DFT results

r2SCAN meta-GGA run on La₂Rh₃CuAl₄ (No. 115) finished: volume = 19 Å³/atom
r2SCAN meta-GGA run on Hf2Zr5B4N4 (P3m1) finished: volume = 12 Å³/atom
r2SCAN+U run on Na₂VO(P₂O₇) (No. 14) finished: volume = 12 Å³/atom; vs experiment: volume = 12.26 Å³/atom (diffraction)
r2SCAN meta-GGA run on Y₂ScAlN (No. 123) finished: volume = 20 Å³/atom
SG4 run on AlGaSSe₂ (No. 1) finished: volume = 27 Å³/atom
r2SCAN meta-GGA run on potassium trithionate (K₂S₃O₆) (No. 62) finished: volume = 17 Å³/atom; vs experiment: volume = 17.43 Å³/atom (diffraction)
HSE12s run on Mn2InGe (I4mm) (remark: doubtful: it relaxed to a cell whose proportions differ from the given one's by over 8%) finished: volume = 20 Å³/atom
r2SCAN meta-GGA run on Ba₅Ca (No. 12) finished: volume = 63 Å³/atom
GGA-PBEsol run on europium hydride chloride (EuHCl) (No. 129) finished: volume = 17 Å³/atom
r2SCAN+SOC run on TiTaCo₂Si₂ (No. 38), -3.6% biaxial strain in the (010) plane finished: volume = 13 Å³/atom
PET-MAD-S 1.6 (machine-learned potential) run on Ta₂IrAl₃ (No. 194), at 8 GPa finished: volume = 15 Å³/atom
r2SCAN meta-GGA run on NiAs-type manganese selenide (No. 194) finished: volume = 20 Å³/atom; vs experiment: MnSe (P63mc): volume = 24.70 Å³/atom (diffraction)
GGA-PBEsol run on TiMoMgC (No. 186) finished: volume = 14 Å³/atom
r2SCAN meta-GGA run on silver selenide (Ag₂Se) (No. 62) finished: volume = 20 Å³/atom; vs experiment: Ag2Se (P212121): volume = 19.86 Å³/atom (290 K, diffraction)
SevenNet-0 (machine-learned potential) run on NiGaO₃ (No. 194) finished: volume = 10 Å³/atom
r2SCAN+rVV10 run on CsRbCa₂As₂ (No. 99) finished: volume = 35 Å³/atom